Computed values

Calculations on Ti₆Rh₇Al₁₆ (Fm-3m) with r2SCAN meta-GGA yield an occupation n_3d per Ti atom of 2.9, an occupied Ti 3d band centre relative to E_F of -1.16 eV, an occupation n_4d per Rh atom of 8.5, an occupied Rh 4d band centre relative to E_F of -3.13 eV, an occupation n_3p per Al atom of 2.2 and an occupied Al 3p band centre relative to E_F of -3.52 eV.
Calculations on ZnInPTe (R3m) with r2SCAN meta-GGA yield a m_e* of 0.09 m₀.
Calculations on Y₃Al₅O₁₂(110)/cubic CdS(110) with r2SCAN+rVV10 with HSE06 band edges yield a valence band offset ΔE_v (positive if lower in CdS) of -1.62 eV and a conduction band offset ΔE_c (positive if lower in CdS) of 2.52 eV.
With HSE06 hybrid DFT, we obtain for AgHgPS₄ (Pc) a theoretical band gap of 2.53 eV. Experiment gives it a band gap of 2.63 eV (optical band gap).
With r2SCAN+rVV10, we obtain for Ni2PtS6 (C2/m) an elastic tensor component C11 of 36.5 GPa, an elastic tensor component C12 of 16.4 GPa, an elastic tensor component C13 of 20.5 GPa, an elastic tensor component C22 of 174 GPa, an elastic tensor component C23 of 55.3 GPa and an elastic tensor component C33 of 176 GPa.
With DFT (PBEsol), we obtain for TiNi₂ (Cmcm) (-1% strain applied along the [010] axis) a cell volume per atom of 11.9 Å³ per atom.
Calculations on Ca₂PdAu₃Ga₂ (P3m1) with DFT (PBEsol) yield a lowest Γ-point phonon frequency excluding acoustic modes (imaginary reported as negative) of 55.42 1/cm.
Calculations on KBa₂V₂F₁₁ (C2/m) with r2SCAN+U shifted to the HSE06 gap yield a n(589 nm) for E ⊥ bc of 1.47, a refractive index n_b at 589 nm of 1.49 and a refractive index along the c axis at 589 nm of 1.50.
With r2SCAN+rVV10, we obtain for WOBr₄ (I4) (at T = 600 K) a lattice thermal conductivity along the a axis within a single 100 nm grain of 0.38 W m⁻¹ K⁻¹, a κ_L along b in a single 100 nm grain of 0.38 W m⁻¹ K⁻¹ and an intragrain lattice thermal conductivity along c for a grain size of 100 nm of 2.7 W m⁻¹ K⁻¹.
With r2SCAN meta-GGA, we obtain for calcite-type ScBO3 (R-3c) a basal-plane hole effective mass of 2.2 m₀ and a hole eff. mass (c direction) of 4.9 m₀.
With r2SCAN meta-GGA, we obtain for Zr₄Pt (I4/m) a spectral width of the indefinite-permittivity range of 0.00 eV and an average interband contribution to Im(ε) in the 800–2500 nm range of 54.
With r2SCAN+rVV10, we obtain for chalcopyrite CdGeP₂ a relative energy of the α-NaFeO₂-type phase of 273 meV atom⁻¹.
Calculations on SrRhGe3 (I4mm) with r2SCAN meta-GGA (remark: metallic, and in good metals electrons carry most of the heat) yield an electronic thermal conductivity from the Wiedemann–Franz law at 300 K of 26 W m⁻¹ K⁻¹, a Pugh's ratio B/G of 2.19, a longitudinal sound velocity v_L of 4.63 km/s, a sound velocity v_T (shear mode) of 2.47 km/s, an average elastic wave velocity v_m of 2.75 km/s, a Debye temp. of 302 K and a minimum phonon thermal conductivity of 0.72 W m⁻¹ K⁻¹.
With DFT (PBEsol), we obtain for BaCr₄InO₇ (F-43m) a N(E) within ~0.4 eV of E_F of 0.539 states/eV per atom, a spin polarization near E_F of 76.71 % and a highest spin moment of any atom of 2.330 μB.
Calculations on TlC3H2S (P-1) with r2SCAN meta-GGA yield a convex hull distance ΔE_hull of 143 meV atom⁻¹, a cohesive energy of the solid of 4.70 eV atom⁻¹, a crystal density of 4.39 g cm⁻³ and a formation energy E_f calculated with spin–orbit coupling (SOC) of -0.026 eV atom⁻¹.
With r2SCAN meta-GGA, we obtain for CuGe₁₂Si₁₆Sb₃ (P1) a cell volume per atom of 22.2 Å³ per atom.
Calculations on GaAl₂SnSe₆ (C2/c) with r2SCAN+rVV10 yield a valence band DOS mass of 3.0 m₀, a N_v at 300 K of 1.3e+20 cm⁻³ and a VB1–VB2 splitting in the spin channel of the VBM of 0.01 eV.
With r2SCAN meta-GGA, we obtain for Sr₂Zn₃Ga (Cm) (remark: metallic, and in good metals electrons carry most of the heat) a Pugh's ratio B/G of 1.73, a longitudinal sound velocity v_L of 3.69 km/s, a sound velocity v_T (shear mode) of 2.11 km/s, an average elastic wave velocity v_m of 2.34 km/s, a Debye temp. of 243 K and a minimum phonon thermal conductivity of 0.53 W m⁻¹ K⁻¹.
With r2SCAN meta-GGA, we obtain for BaSn₂ (P6₃/mmc) a D(E_F) of 0.095 per eV per atom.
Calculations on the point defect P_N in anti-ReO3-type Na₃N (on 1 of 8 sublattice sites) with PBEsol+D3(BJ) (remark: doubtful: it includes the strain energy of another functional's geometry) yield a substitution energy E_sub of -1.39 eV.
Calculations on a sheet of Ac₂SiBr₂ (P-3m1) (2-layer-thick film) with r2SCAN+D3(BJ)-ATM yield a cleavage energy E_cl of 0.17 J m-2.
Calculations on Zr2CuZn2 (C2/m) with r2SCAN meta-GGA yield a saturation magnetisation μ_0M_s of 0.072 T and a spin polarisation P(E_F) of -13 %.
Calculations on YPt₂Zn₃ (Immm) with r2SCAN meta-GGA yield an Y 4d partial density of states at the Fermi level per eV per Y atom of 0.59, a Pt 5d partial density of states at the Fermi level per eV per Pt atom of 0.16 and a Zn 3d partial density of states at the Fermi level per eV per Zn atom of 0.006.
With r2SCAN meta-GGA, we obtain for Ge₂TeSe (R-3m) a modulus of elasticity in shear of 46.7 GPa and a Young's modulus of 110 GPa.
Calculations on TbBiSe₃ (R3m) with DD-r2SCANH (remark: 4f levels left out) yield a DD-r2SCANH minimum direct gap minus fundamental gap of 0.02 eV.
With r2SCAN+rVV10, we obtain for C₃H₅N₃S (P2₁/c) an elastic tensor component C11 of 18.3 GPa, an elastic tensor component C12 of 8.5 GPa, an elastic tensor component C13 of 10.7 GPa, an elastic tensor component C22 of 14.5 GPa, an elastic tensor component C23 of 7.3 GPa and an elastic tensor component C33 of 18.5 GPa.
With DFT (PBEsol), we obtain for AgCu₃Au₃In (P-6m2) (pressurized to 6 GPa) a N(E) within ~0.2 eV of E_F of 0.232 states/eV per atom.
Calculations on Na₃Ni₂ScO₆ (C2/m) with r2SCAN+U yield a m_e* along b of 1.8 m₀ and an electron effective mass at 7° from the normal to the ab plane of 3.8 m₀.
With r2SCAN meta-GGA, we obtain for Rb₃Y₃PuO₈ (R-3m) a total magnetic moment per atom of 0.27 Bohr magnetons per atom.
Calculations on I41/amd Mo2N(001) on P-3m1 BaMg2P2(10-11) with r2SCAN+rVV10 (remark: this method failed a lab check: work of separation) yield a work of separation (WoS) of 1.29 J m-2.
Calculations on C6Br8O4 (P-1) (at 3 GPa) with r2SCAN+D3(BJ) (remark: doubtful) yield a direction-averaged hole mass m_h (harmonic mean) of 2.060 m₀.
Calculations on YSc₃Sb₄ (Cmmm) with HSE06 hybrid DFT yield a theoretical band gap of 0.00 eV.